First-principles data

Task: estimate the HSE06 result for Be on Ga's site next to S on As's site in zinc-blende GaAs (space group F-43m).
Answer: net spin moment (charge 0) 0 μB

Task: estimate the ensemble Monte Carlo (on r2SCAN's valleys corrected by HSE06) result for Zn2MgSe2S (space group P3m1, #156) (bands: hse06, direction: fastest, kelvin: 300, field: 100, length: 50).
Answer: mean velocity of electrons over their first 50 nm at 100 kV/cm 2.67 10⁷ cm/s and electron mobility along the field by Monte Carlo 590 cm²/(V s)

Q: What does r2SCAN shifted to the HSE06 gap + SOC give for AgTl2LiTe4 (space group I-4, #82)?
A: The calculated onset above band gap is 0.00 eV, the onset of direct absorption at 10 per μm is 1.46 eV, the direct absorption at 589 nm is 36 per μm and the efficiency of an ideal solar cell 0.5 μm thick by direct absorption is 16.8 %.

Q: What does HSE06 give for bismuth selenobromide (space group Pnma, #62)?
A: The calculated least direct gap is 2.36 eV, the calculated band gap with spin-orbit coupling is 1.47 eV and the calculated least direct gap with spin-orbit coupling is 1.52 eV.
Measurements on it find an optical gap of 1.5 eV (light polarised E parallel to c). Measurements on BiSeBr (Pnma) find a smallest direct gap of 1.54 eV (film, room-temperature photoluminescence peak).